Y(10-10)–TiS3 monolayer interface / r2SCAN+rVV10 with HSE06 band edges (remark: the sheet didn't stay whole; this method failed a lab check: a barrier's change between two contacts, against spectra) / electron Schottky barrier: -0.210 eV / hole Schottky barrier: 1.32 eV
Mg14CuBi (P-6m2) / DFT-r2SCAN / width of the hyperbolic region: 0.00 eV / avg. Im ε_inter for λ from 800 to 2500 nm: 78
Sr2ZnO3 (Pnma), conduction-band electrons / r2SCAN + SOC / Seebeck coefficient S at T = 300 K and doping concentration 1e+18 cm⁻³: -358 μV K⁻¹ / Seebeck coefficient S at T = 300 K and doping concentration 1e+19 cm⁻³: -172 μV K⁻¹ / Seebeck coefficient S at T = 300 K and doping concentration 1e+20 cm⁻³: -51 μV K⁻¹
ScInS2 (R-3m), conduction-band electrons / r2SCAN + SOC (remark: The undoped crystal's own electrons and holes change the coefficient by 10 μV/K or more up to 10¹⁸ per cm³ at 600 K and up to 10¹⁹ at 900 K, and the second set's often at heavier doping and lower temperature too. Those values, of which some even have their sign reversed, hang on the gap, and on giving electrons and holes the same relaxation time. r2SCAN usually makes a gap too narrow. HSE06 gives these bands a gap of 0.82 eV) / maximum power factor divided by relaxation time at 600 K: 41 ×10¹⁰ W/(m K² s) / maximum power factor divided by relaxation time at 900 K: 71 ×10¹⁰ W/(m K² s)
Y8As3Se5 (R-3m) / DFT-r2SCAN / ωp: 4.19 eV / √⟨v_F²⟩: 6.66 ×10⁵ m/s / interconnect figure of merit ρλ: 19.7 ×10⁻¹⁶ Ω m² / ħω_p,min: 4.00 eV / largest principal value of ωp: 4.29 eV / product of bulk resistivity and mean free path (ρ0λ) along the optimal axis: 18.9 ×10⁻¹⁶ Ω m²
Cs3Ce2US6 (C2/m) / r2SCAN+rVV10 / first-neighbor distance r(U–S): 2.85 Å / first-neighbor distance r(Ce–S): 2.88 Å / first-neighbor distance r(Cs–S): 3.50 Å
TiAl3(101)/MnF2(101) stack / r2SCAN+rVV10 / shortest nearest-neighbour distance across the interface: 2.12 Å / interface dipole: 0.21 eV
TaPtGa (F-43m) / vdW-DF3-opt1 (remark: doubtful) / hole effective mass (harmonic mean over directions): 0.241 m_e
thallium lead iodide (TlPbI3) (Cmcm), conduction-band electrons / r2SCAN + SOC / maximum power factor per unit relaxation time (PF/τ) for Seebeck magnitudes ≥ 100 μV/K at 300 K: 2.4 ×10¹⁰ W/(m K² s) / maximum power factor per unit relaxation time (PF/τ) for Seebeck magnitudes ≥ 100 μV/K at 600 K: 6.5 ×10¹⁰ W/(m K² s) / maximum power factor per unit relaxation time (PF/τ) for Seebeck magnitudes ≥ 100 μV/K at 900 K: 18 ×10¹⁰ W/(m K² s)
C5H3NO5 (C2/c) / r2SCAN+rVV10 shifted to the HSE06 gap / n∞: 1.83 / ion-clamped dielectric constant: 3.34 / real part of the complex refractive index at 589 nm: 1.94 / birefringence in the long-wavelength limit: 0.313 / optical birefringence at 589 nm: 0.413 / Vd: 8.0
C14H14N8NiO2 (P21/c) / r2SCAN+rVV10 / enthalpy of formation: 0.0 eV/atom
ordered Hf0.5Zr0.5S3 (Pm) / DFT-HSE06 / calculated energy band gap: 2.0 eV
Ti5AgSb3 (P63/mcm) / DFT-r2SCAN / total magnetic moment per atom: 0.1 μ_B/atom
Au3Zn8 (C2/m) / DFT-r2SCAN / elastic shear modulus: 39.8 GPa / Young's modulus: 107 GPa / Poisson's coefficient ν: 0.35 / density: 11.3 g cm⁻³ / modulus of hydrostatic compression: 119 GPa / universal elastic anisotropy (AU): 0.70
lead hafnate (PbHfO3) (R3m), under biaxial strain of -2.25% in the (0001) plane, other dimensions fixed / LDA (VWN) / calculated energy band gap: 2.9 eV; vs experiment: unstrained PbHfO3 (perovskite, Pbam): band gap = 3.4 eV (optical measurement)
IrGa2 (Fm-3m) / vdW-DF-C09 / average volume per atom: 17 Å^3/atom; vs experiment: IrGa2 (Cmcm): volume = 15.32 Å³/atom (diffraction)